- Cu₃Rh [P6₃/mmc, hexagonal]: PET-OMAD-S (machine-learned potential) volume per atom 12.0 Å³ per atom
- GaO₄V [I4̄, tetragonal]: r²SCAN (remark: doubtful: two programs disagree under PBEsol) volume per atom 19.5 Å³ per atom
- SnZrO3 [Amm2], -0.5% biaxial strain in the (010) plane: r²SCAN volume per atom 14.5 Å³ per atom
- Au₂N₄Sc₃Ta₂ [P3̄m1, trigonal], ISPIN = 1: r2SCAN+rVV10 volume per atom 12.8 Å³ per atom
- InN [F-43m]: r²SCAN volume per atom 15.7 Å³ per atom; vs lab value: InN (P63mc): volume = 15.39 Å³/atom (diffraction)
- Os₄PaSc₃ [Im3̄m, cubic]: r²SCAN volume per atom 17.4 Å³ per atom
- Ba2Ir2AgRhB4 [C222]: r²SCAN volume per atom 17.9 Å³ per atom
- NSc₂Si₂Y₂ [I4/mmm, tetragonal]: r2SCAN+SOC volume per atom 19.8 Å³ per atom
- CoNiP₄W₂ [P3̄m1, trigonal]: rev-vdW-DF2 volume per atom 13.3 Å³ per atom
- CaO₈V₃ [P2₁/m, monoclinic]: r2SCAN+U volume per atom 12.6 Å³ per atom
- NiCo2CuSn2 [Immm]: GGA-PBEsol volume per atom 14.0 Å³ per atom
- CdHfO₃ [Cmcm, orthorhombic]: DFT-LDA volume per atom 11.8 Å³ per atom
- Ag₂AuCl₆Pb [P1̄, triclinic]: r2SCAN+rVV10 volume per atom 26.1 Å³ per atom
- Ca₂IrLaSr [P4/mmm, tetragonal]: r²SCAN volume per atom 37.0 Å³ per atom
- Mo₂NbV₅ [I4/mmm, tetragonal]: r²SCAN volume per atom 14.5 Å³ per atom
- CuNi₂PdSc₄ [R3̄m, rhombohedral], +0.5% (101̄0) biaxial strain: MACE-MPA-0 (machine-learned potential) volume per atom 17.0 Å³ per atom
- Al₂Cu₂Hf₂NiRh [P4̄m2, tetragonal]: r²SCAN volume per atom 14.7 Å³ per atom
- CrCuO₃SSr₂ [P4/nmm, tetragonal]: HSEsol volume per atom 14.1 Å³ per atom
- half-Heusler BiRhZr, -1% (001) biaxial strain: optB88-vdW volume per atom 22.0 Å³ per atom
- HfN₄Y₃ [C2/m, monoclinic]: r²SCAN volume per atom 13.7 Å³ per atom
- AlInPSb [Cc, monoclinic]: HSE volume per atom 27.0 Å³ per atom
- AlGa₂NP₂ [P3m1, trigonal], +3% (0001) biaxial strain: TM (remark: doubtful: the cell isn't fully relaxed) volume per atom 17.9 Å³ per atom
- CoPdPt₂ [P4/mmm, tetragonal]: GGA-PBEsol volume per atom 13.9 Å³ per atom
- cubic perovskite SrFeO3 [Pm-3m]: GGA-PBEsol volume per atom 10.9 Å³ per atom